Calculated properties

LiH in F-43m | r²SCAN | mean atomic volume 9.9 A^3/atom; vs lab value: LiH (Fm-3m): volume = 8.45 Å³/atom (diffraction)
YVO4 in I41/amd | r²SCAN | ratio of bulk to shear moduli (K/G) 2.64 | P-wave velocity VP 7.04 km s⁻¹ | transverse sound velocity 3.53 km s⁻¹ | Debye-averaged speed of sound 3.96 km s⁻¹ | Debye temperature 497 K | minimum lattice thermal conductivity 1.4 W m-1 K-1
AsSF in P21/m, F interstitial | HSE06 | (-/+) thermodynamic transition level above the valence band edge 1.16 eV | (-/+) thermodynamic transition level below the conduction band edge 2.29 eV
LaAu2(SO4)4 in C2/m | r²SCAN | electric field gradient Vzz at La 1.51 ×10²¹ V/m² | La quadrupolar asymmetry parameter ηQ 0.77 | La NQCC (absolute value) 7.54 MHz | La NQR frequency ν_NQR (highest line) 1.51 MHz | electric field gradient Vzz at S 2.91 ×10²¹ V/m² | S quadrupolar asymmetry parameter ηQ 0.43
LiMnF4 in P21/c | r2SCAN+U | average Bader charge of Li 0.93 e | average Bader charge of Mn 2.05 e | average Bader charge of F -0.74 e
Nb4AlC3 in P63/mmc | r²SCAN | real permittivity ε′ at 633 nm 12 | imaginary relative permittivity (2nk) at 633 nm 36
PrPtPdAl in P63mc | r2SCAN+SOC | magnetization M 0.59 μB per atom
CdAlPSe in R3m | PBEsol | ΔHf -0.53 eV/atom
CdI2-type HfSe2, -2.4% uniaxial strain along [11-20], other dimensions held | HSE06+D3(BJ) (remark: without LO-TO splitting) | highest optical phonon frequency at Γ 241 1/cm
Na14Mg2Te9 in P-3, I-for-Te substitution, site 1a at 0 0 0, in the growth that favours it most | r2SCAN+rVV10 with HSE06 band edges | defect formation energy at mid-gap -0.05 eV
FrRb2TaO4 in I-42m | HSE06+BSE | Eb (lowest direct exciton) 0.739 eV | index of refraction n at a wavelength of 589 nm accounting for electron-hole attraction 1.784
α-Ni2P2O7 | r2SCAN+U | effective mass of electrons at an angle of 2° to [101] 34 mₑ | electron effective mass along [010] 37 mₑ
K3PmSm2O6 in C2/m | r2SCAN shifted to the HSE06 gap | RI (long-wavelength limit) 1.83 | high-frequency relative permittivity 3.35 | RI at 589 nm 1.86 | static electronic birefringence 0.087 | birefringence Δn at 589 nm 0.095 | Abbe number 38
YSc3Au2 in Pmc21 | r²SCAN | real permittivity ε′ at 633 nm -2.0 | imaginary relative permittivity (2nk) at 633 nm 16
Fe3Rh2 in C2/m | r2SCAN with spin–orbit coupling | hardness parameter κ 0.24 | spin magnetization 1.97 T; vs lab value: Fe0.6Rh0.4 (alloy): saturation moment per atom = 2.26 μB (0 K)
Cd4BeS5 in I-4 | HSE06 | calculated band-gap energy 2.60 eV
La4NiPt in P21/m | r²SCAN | stiffness coefficient c46 -4.0 GPa
Ba2ScO3F in I4mm | r²SCAN | powder d_eff 1.17 pm/V | max. d_SHG (all polarizations parallel) 1.65 pm/V | Miller's ratio 0.061 pm/V
Al0.4286O0.4286N0.1429 glass, Al interstitial | HSE06 (remark: this method missed its lab check in oxides; a learned potential made the glass; only 3 of 6 sites gave a value) | standard deviation of the vertical +2 → +1 trap level above the valence band edge, taken over sites 0.86 eV
Rb2PbSeS in P21/m | r²SCAN | r2SCAN Eg w/o SOC 1.48 eV
Na2NiO2 in Cmc21, at 300 K | r2SCAN+U | cubic anharmonicity of the forces at classical thermal amplitudes as a percentage of the harmonic term 19 | percent 4-phonon contribution to τ⁻¹ of heat-carrying phonons 14 | percentage of lattice thermal conductivity from wave-like tunnelling 4
Ca2Au5Si3 in Cmc21 | r²SCAN | intraband plasma frequency 3.35 eV | root mean square (RMS) electron velocity on the Fermi surface 4.98 ×10⁵ m/s | ρλ 22.9 ×10⁻¹⁶ Ω m² | lowest free-carrier plasma energy 2.35 eV | maximum plasma frequency 4.50 eV | ρλ product along the best axis 12.9 ×10⁻¹⁶ Ω m²
SrAu3In3 in Pmmn | PBEsol with spin–orbit coupling | electrical resistivity along the a axis at 300 K 19 uOhm cm | ρ (I ∥ b) at 300 K 29 uOhm cm | ρ (I ∥ c) at 300 K 34 uOhm cm
PdS2O6F2 in P-3, at 300 K | r2SCAN+rVV10 | cubic anharmonicity of the forces at classical thermal amplitudes as a percentage of the harmonic term 13